Simulation summary

MoPt2-type VNi2 by PBEsol (remark: without LO-TO splitting) => highest optical phonon frequency at Γ 279 1/cm
rock-salt AgBr by PBEsol (remark: without LO-TO splitting) => highest optical phonon frequency at Γ 87 1/cm [measured: highest zone-centre phonon = 85 cm⁻¹ (25 K, far-infrared reflection)]
Hg2SnBr6 [C2/m, monoclinic] by r²SCAN+rVV10 (remark: without LO-TO splitting) => highest optical phonon frequency at Γ 196 1/cm
Ru3Ag [P4/mmm, tetragonal] by PBE (remark: without LO-TO splitting) => highest optical phonon frequency at Γ 196 1/cm